According to PBEsol, MoVAl6 [P4/mmm] has a mean atomic volume of 14.6 Å³ per atom. At the r2SCAN level, BaMg$_{12}$Au$_6$ [R$\bar{3}$m] shows a mean atomic volume of 22.4 Å³ per atom. At the r2SCAN+rVV10 level, CsTlOsO4 [I-4] shows a mean atomic volume of 25.1 Å³ per atom. At the r2SCAN+U level, Ca$_2$Cu$_3$O$_4$Br$_2$ [I4/mmm] shows a mean atomic volume of 16.8 Å³ per atom. At the LDA level, Sc$_2$RuCo [P4/mmm] shows a mean atomic volume of 14.7 Å³ per atom. According to HSE06, Li$_2$CuW$_2$O$_8$ [P$\bar{1}$] has a mean atomic volume of 10.8 Å³ per atom. In the lab, it shows a volume of 10.64 Å³/atom (diffraction). At the rev-vdW-DF2 level, TiP-type HfAs shows a mean atomic volume of 19.7 Å³ per atom. According to r2SCAN, LaCuSb$_2$ [P4/nmm] has a mean atomic volume of 25.1 Å³ per atom. According to r2SCAN, Mn$_3$Pt$_7$ [C2/m] has a mean atomic volume of 14.9 Å³ per atom. At the r2SCAN level, BaLaTi$_2$N$_5$ [P4/mmm] shows a mean atomic volume of 14.3 Å³ per atom. According to LDA, Mo2Si3C5 [R3m] (+2% biaxial strain in the (0001) plane) has a mean atomic volume of 11.3 Å³ per atom. According to HSE06, Sc$_4$CSe$_3$ [Cmmm] has a mean atomic volume of 18.3 Å³ per atom.